Computed values

Rh3Zn2Ga [No. 65] by r²SCAN → average net Bader charge per Rh atom -0.54 e, average net Bader charge per Zn atom 0.48 e, average net Bader charge per Ga atom 0.66 e
ZnHfN2 [No. 141] by r²SCAN → cell volume per atom 11.3 Å3/atom
CaYAuZn [P4mm] by r²SCAN → dNN(Y–Au) 3.02 Å, dNN(Y–Zn) 3.06 Å, dNN(Ca–Zn) 3.21 Å
KTaB2O6 [No. 31] by r²SCAN → E_above_hull 13 meV atom⁻¹, energy of cohesion 6.59 eV per atom, theoretical density 4.16 g/cm^3, SOC-corrected formation energy -2.770 eV per atom
AgAu3Bi4O8 [No. 44] by PBEsol → directional harmonic mean hole mass ⟨1/mh*⟩⁻¹ 1.642 m_e
BaMnIrAs2 [No. 119] by r²SCAN → cell volume per atom 21.6 Å3/atom
NbW3Se7Te [No. 156] by TASK → theoretical bandgap 0.00 eV
MnFe3Te4 [No. 215] by MACE-MPA-0 (machine-learned potential) (remark: not the ground state) → modulus of rigidity (Hill average) 14.43 GPa, isotropic Young's modulus in the Voigt–Reuss–Hill (VRH) scheme 30.22 GPa, elastic constant C11 25.14 GPa, elastic constant C12 4.11 GPa, elastic constant C44 17.83 GPa, highest zone-center phonon frequency of the computed cell 208.3 1/cm
Y6GaAs2Se3 [C2/m] by r²SCAN → elastic constant C11 162 GPa, elastic constant C12 28.7 GPa, elastic constant C13 29.4 GPa, elastic constant C22 129 GPa, elastic constant C23 67.9 GPa, elastic constant C33 135 GPa
MgGa5O8 [F-43m] by vdW-DF3-opt1 → DOS within ~0.4 eV of EF 0.085 states/eV per atom
Cu2CdSnSe2S2 [Fmm2] by r²SCAN → dNN(Cu–S) 2.30 Å, dNN(Cu–Se) 2.44 Å, dNN(Sn–S) 2.47 Å, dNN(Cd–S) 2.56 Å
quicklime [No. 194] by r²SCAN (remark: without LO-TO splitting) → highest phonon wavenumber at q = 0 (without LO–TO splitting) 535 1/cm [expt.: CaO (Fm-3m): highest zone-centre phonon 311 cm⁻¹]
Zn2NCl [Pna21] by r²SCAN+SOC → r2SCAN+SOC band gap 2.62 eV [expt.: band gap 3.21 eV]
InBr3 [C2/m] by rVV10 → highest zone-center phonon frequency of the computed cell 189.9 1/cm
neodymium tantalate [No. 13] by r²SCAN (remark: 4f levels left out) → E_above_hull 0.0 meV atom⁻¹, theoretical density 8.13 g/cm^3, SOC-corrected formation energy -3.481 eV per atom
TaMnRuSn [No. 216], at 300 K by r²SCAN → cubic anharmonic force as a percentage of the harmonic force at classical thermal displacements 11, four-phonon percentage of the total scattering rate of heat-carrying phonons 4, coherence contribution to lattice thermal conductivity in percent 0.00
tetragonal TiAl3(112) grown on orthorhombic NiGe(001) by r²SCAN+rVV10 → work of separation per unit area 2.65 J/m^2, shortest distance across the interface 2.42 Å, V_CPD -0.39 eV
Y3RhO6 [R-3], at 300 K by r²SCAN → phonon frequency below which 50% of the heat is carried for a grain size of 100 nm 87 1/cm, phonon frequency below which 90% of the heat is carried for a grain size of 100 nm 204 1/cm
Li13Ti15C135 [No. 65] by r²SCAN → B0 139 GPa
CsRbSiSeS2 [No. 12] by r²SCAN+rVV10 → average atomic basin volume of cesium from Bader analysis 39.5 Å³, average atomic basin volume of rubidium from Bader analysis 28.8 Å³, average atomic basin volume of silicon from Bader analysis 6.7 Å³, average atomic basin volume of selenium from Bader analysis 43.4 Å³, average atomic basin volume of sulfur from Bader analysis 37.0 Å³
hexagonal MnSb(10-10) grown on cubic MgO(100) by r²SCAN+rVV10 (remark: this method failed a lab check: work of separation) → work of separation per unit area 0.339 J/m^2
ordered Hg0.5Cd0.5S [No. 156] by r²SCAN+rVV10 → average atomic basin volume of mercury from Bader analysis 25.0 Å³, average atomic basin volume of cadmium from Bader analysis 20.6 Å³, average atomic basin volume of sulfur from Bader analysis 27.9 Å³
PtPdNi2Si2 [No. 99] by PET-OMat-S (machine-learned potential) (remark: without LO-TO splitting) → highest phonon wavenumber at q = 0 (without LO–TO splitting) 440 1/cm
Ba6Sb3O [Cmc21] by r²SCAN+rVV10 → heat of formation -1.49 eV per atom